First-principles data

Formula & Symmetry & expt. & Method & Remark & Magnetic moment [μB per atom] \\
\hline
Cr$_2$BaO$_4$ & Pmmn, no. 59 & - & r²SCAN+U & - & 0.00 \\
SrBa$_2$C$_6$F$_5$ & P-6m2, no. 187 & - & r²SCAN & - & 0.00 \\
Be3Fe4Si3O12Se & P2 & - & r²SCAN+U & - & 0.00 \\
sodium aluminum molybdate & C2/c, no. 15 & - & r²SCAN & - & 0.00 \\
CuPuBr5 & C2/c & - & r²SCAN+U+rVV10 & - & 0.57 \\
iron platinum & Cm, no. 8 & FePt (P4/mmm): saturation moment per atom = 1.7 μB (magnetization) & r²SCAN & - & 1.76 \\
RuFeHfSc & F-43m, no. 216 & - & r²SCAN & - & 0.00 \\
pyrochlore calcium pyrotantalate & - & - & PBE0 & - & 0.00 \\
CuCdO$_2$ & I-42d, no. 122 & - & r²SCAN & - & 0.25 \\
La2CoMnO6 & P21/c & saturation moment per atom = 0.568 μB (powder, 5 K, vibrating-sample magnetometry at 5 T) & r²SCAN+U & - & 0.60 \\
Sc$_5$Te$_3$ & P6$_3$/mcm, no. 193 & - & r²SCAN+rVV10 & the magnetic order is undecided & 0.00 \\
Co2PtNi2Al5 & I4mm & - & r²SCAN & - & 0.20 \\
PuAg$_3$I$_2$Cl$_6$ & C2/m, no. 12 & - & r²SCAN+rVV10 & - & 0.00 \\
HgK$_2$F$_6$ & P-3m1, no. 164 & - & r²SCAN & - & 0.00 \\
Li5Ni9P7 & P-6 & - & r²SCAN & - & 0.00 \\
NpAsSe & P4/nmm, no. 129 & - & DFT-LDA & - & 1.19 \\
CoNb$_4$Ge & P4/mcc, no. 124 & - & GGA-PBEsol & - & 0.00 \\
CrF2 & P21/c & - & HSE06+D3 & D3 may have made this false; in its own antiferromagnetic order & 0.00 \\
Li2Ni2H3 & Cmmm & - & r²SCAN & - & 0.00 \\
Al$_4$FeMn & P4/mmm, no. 123 & - & DFT-LDA & - & 0.15 \\
ilmenite-type magnesium metagermanate & - & - & r²SCAN & - & 0.00 \\
Ir$_2$Fe$_6$ThBaSb$_{24}$ & R-3, no. 148 & - & r²SCAN & - & 0.00 \\
WCr$_2$Se$_5$ & P312, no. 149 & - & r²SCAN+rVV10 & the magnetic order is undecided & 0.75 \\
ReRbF$_6$ & Fm-3m, no. 225 & - & DFT-LDA & - & 0.25 \\